{"compound": "NdCrOTe", "space_group": "P4/nmm", "method": "HSE06", "remark": "4f levels left out", "theoretical minimum direct band gap [eV]": 1.85}
{"compound": "SrPdZn₂", "space_group": "R3̄m", "method": "r²SCAN", "perceptual lightness L*": 84, "CIELAB red-green coordinate a*": -1, "CIELAB b*": 14, "colour coordinate C* (CIELAB)": 14}
{"compound": "Na2P2S6", "space_group": "P21/m", "method": "r²SCAN", "density [g/cm^3]": 2.07, "formation energy ΔEcp relative to the most competing phases [meV atom⁻¹]": -11, "cohesive energy (E_coh) [eV per atom]": 3.36}
{"compound": "sulvanite Cu3NbS4", "space_group": "P-43m", "system": "interstitial Cu", "method": "r²SCAN with HSE06 band edges", "zero-phonon line energy E_ZPL for capture of a hole by the defect with charge 0 [eV]": 2.00, "relaxation energy E_rel (hole capture, initial charge 0) [eV]": 0.05, "emission peak energy for radiative hole capture in charge state 0 [eV]": 1.95, "emission linewidth at 300 K for hole capture by the 0 charge state [eV]": 0.12}
{"compound": "Mg₄Ir₂GaSi", "space_group": "P6̄m2", "method": "r²SCAN", "average interband ε₂ between 800 and 2500 nm": 11}
{"compound": "La₂ScGaO₆", "space_group": "C2/m", "system": "lattice fixed to that of La₂ScAlO₆", "method": "r²SCAN", "hole effective mass mh* harmonically averaged over directions [m0]": 1.222}
{"compound": "amorphous InGeSe (atomic ratio In:Ge:Se = 5:8:87)", "method": "r²SCAN+rVV10", "remark": "a learned potential made the glass; this method failed its lab check; its conductivities tend to be low", "AF thermal conductivity at 600 K [W/mK]": 0.136}
{"compound": "Na₂AgPdF₆", "space_group": "P1", "method": "HSE06", "maximum magnitude of the atomic-sphere moment μ(Pd) [μ_B]": 0.63, "maximum magnitude of the atomic-sphere moment μ(F) [μ_B]": 0.11}
{"compound": "InAl₃Ga₃P₄Sb₃", "space_group": "Cm", "method": "HSE06", "atomic volume [Å^3/atom]": 24.5}
{"compound": "CaTe(100) [Fm3̄m]/YPtSb(100) [F4̄3m] interface, fit 2", "method": "r²SCAN+rVV10", "separation work [J/m^2]": 1.42, "shortest nearest-neighbor distance across the interface [Å]": 2.94, "interfacial dipole [eV]": -0.890}
{"compound": "wurtzite AlN", "space_group": "P63mc", "system": "Zr on Al's site next to a vacancy of N", "method": "HSE06", "remark": "Zr_Al–v_N(+4) may not be converged; at or just beyond a band edge in HSE06", "(4+/3+) level relative to the valence band maximum [eV]": -0.08, "(4+/3+) level's depth below the conduction band minimum [eV]": 5.68}
{"compound": "Cs2Hg3Se4", "space_group": "Ibam", "method": "r²SCAN+rVV10 and r²SCAN", "wavenumber of the most intense infrared band [cm^-1]": 233, "integrated IR intensity (strongest peak) [km/mol]": 167, "infrared intensity sum [km/mol]": 956, "largest ωLO among the polar modes [cm^-1]": 245}
{"compound": "Ga₂TaTe₅", "space_group": "P1̄", "method": "r²SCAN+rVV10", "density [g/cm^3]": 6.41, "formation energy ΔEcp relative to the most competing phases [meV atom⁻¹]": 51, "cohesive energy (E_coh) [eV per atom]": 3.71, "density of states at the Fermi level [per eV per atom]": 0.25}
{"compound": "Sr2Ir4Sn3Sb", "space_group": "P-4m2", "method": "r²SCAN", "imaginary part of the interband dielectric function at 0.5 eV": 61, "imaginary part of the interband dielectric function at 0.75 eV": 38, "imaginary part of the interband dielectric function at 1 eV": 37, "imaginary part of the interband dielectric function at 1.25 eV": 37, "imaginary part of the interband dielectric function at 1.5 eV": 27, "imaginary part of the interband dielectric function at 2 eV": 13}
{"compound": "NiRhF₄", "space_group": "P1̄", "method": "r²SCAN+U", "ΔE_hull [meV atom⁻¹]": 149, "density [g/cm^3]": 5.66}
{"compound": "Ge2P2S6", "space_group": "P21/c", "system": "at 300 K", "method": "r²SCAN", "κ_lat [W/mK]": 1.7, "isotopically pure lattice thermal conductivity [W/mK]": 1.7, "phonon thermal conductivity for a grain size of 100 nm [W/mK]": 1.2, "lattice thermal diffusivity (D_lat) [mm²/s]": 1.1, "isochoric volumetric heat capacity [MJ/(m³ K)]": 1.55, "Cv-weighted anharmonic phonon linewidth as % of frequency": 2.4}
{"compound": "triclinic magnesium pyroborate", "method": "GW (G₀W₀@r²SCAN)", "theoretical minimum direct band gap [eV]": 8.92, "quasiparticle weight at the valence band maximum": 0.81, "Z factor at the conduction band edge": 0.87}
{"compound": "SrCaSe₂", "space_group": "P4/nmm", "system": "vacancy on the Sr sublattice (VSr)", "method": "r²SCAN+rVV10 with HSE06 band edges", "0–0 transition energy for electron capture starting from charge state -1 [eV]": 2.00}
{"compound": "K₂CoF₅", "space_group": "Pmmm", "method": "HSE06", "maximum magnitude of the atomic-sphere moment μ(Co) [μ_B]": 3.17, "maximum magnitude of the atomic-sphere moment μ(F) [μ_B]": 0.12}
{"compound": "Sr₂MgP₂", "space_group": "Ibam", "method": "r²SCAN+rVV10 shifted to the HSE06 gap", "a-axis refractive index at 589 nm": 2.95, "index of refraction for b-polarized light (589 nm)": 2.91, "refractive index at 589 nm for light polarized along c": 3.16}
{"compound": "Ba2ZnS3", "space_group": "Pnma", "system": "-0.8% biaxial strain in the (001) plane", "method": "PET-OMat-S+D3(BJ) (machine-learned potential)", "atomic volume [Å^3/atom]": 26.2, "expt.": "unstrained Ba2ZnS3 (Pnma): volume = 26.74 Å³/atom (diffraction)"}
{"compound": "Ag16SiGe", "space_group": "C2/m", "method": "HSE12s", "remark": "doubtful", "D(E) averaged from about 0.4 eV below to about 0.4 eV above EF [states/eV per atom]": 0.221}
{"compound": "NiPd₄Zn₃", "space_group": "P4/mmm", "method": "r²SCAN", "atomic volume [Å^3/atom]": 13.6}
{"compound": "Al2Te2Se", "space_group": "Imm2", "method": "r²SCAN+rVV10", "modulus of rigidity [GPa]": 19, "E-modulus [GPa]": 47}
{"compound": "Ni₂AgSn₂", "space_group": "P3m1", "method": "r²SCAN", "D(E) averaged from about 0.2 eV below to about 0.2 eV above EF [states/eV per atom]": 0.337}
{"compound": "YIr₂GeP", "space_group": "I4mm", "method": "r²SCAN", "ρλ product along [001] [10⁻¹⁶ Ω m²]": 12.37}
{"compound": "MgAlGeN₃", "space_group": "P2₁", "method": "HSEsol", "formation energy from the elements [eV per atom]": -1.00}
{"compound": "SrNi₄Si₆", "space_group": "I4̄2m", "method": "r²SCAN", "nearest-neighbour Ni–Si distance [Å]": 2.21, "nearest-neighbour Sr–Si distance [Å]": 3.02}
{"compound": "Bi₂VSbO₈", "space_group": "I4̄", "system": "under 5 GPa", "method": "r²SCAN", "wavenumber of the lowest-lying optical phonon at the Brillouin zone centre (negative if imaginary) [cm^-1]": 69.25, "direction-averaged optical dielectric constant": 5.976, "long-wavelength index of refraction (isotropic average)": 2.445, "optical birefringence (extraordinary minus ordinary)": -0.096}
{"compound": "Ti₄InSnC₂", "space_group": "P6̄m2", "system": "lattice fixed to that of Ti₄InAlC₂", "method": "PBEsol", "room-temperature resistivity [μΩ-cm]": 16.5}
{"compound": "Ti₂Ga/6H-SiC(0001)", "method": "r²SCAN", "interface energy per unit area [J/m^2]": 1.00}
{"compound": "NdSF", "space_group": "P4/nmm", "system": "Mg-on-Nd substitution (MgNd)", "method": "r²SCAN with HSE06 band edges", "remark": "further charges may be stable", "0–0 transition energy for electron capture starting from charge state 0 [eV]": 1.74, "relaxation energy E_rel (electron capture, initial charge 0) [eV]": 0.74, "average phonon energy for electron capture in charge state 0 [meV]": 28, "Huang–Rhys factor S (lower bound, electron capture, q = 0)": 26.7, "classical barrier height Eb for radiationless electron capture at defect charge 0 [eV]": 0.33, "vertical emission energy for radiative electron capture by the 0 state [eV]": 0.99}